Computed values

ε-TiO by DFT (PBEsol) => volume per atom 10.1 Å³/atom [observed: TiO (Fm-3m): volume 9.11 Å³/atom (diffraction)]
CaY2CuAu2In3 (space group Amm2, #38) by r2SCAN meta-GGA => ratio of absorption cross-section to particle volume for a small sphere suspended in water at wavelengths of 400 to 700 nm 19 μm²/μm³, ratio of absorption cross-section to particle volume for a small sphere suspended in water at wavelengths of 700 to 1350 nm 4.1 μm²/μm³
Pb2Zn3(PO4)2(TeO3)2 (space group P21/c) by r2SCAN meta-GGA => EFG V_zz (Pb) 7.92 ×10²¹ V/m², lead electric field gradient (EFG) asymmetry parameter 0.83, EFG V_zz (P) 1.36 ×10²¹ V/m², phosphorus electric field gradient (EFG) asymmetry parameter 0.67, EFG V_zz (Te) -48.2 ×10²¹ V/m², tellurium electric field gradient (EFG) asymmetry parameter 0.15
Mn2FeGe(110) slab (space group I-4m2, #119) by r2SCAN meta-GGA => γ_surf 1.81 J m-2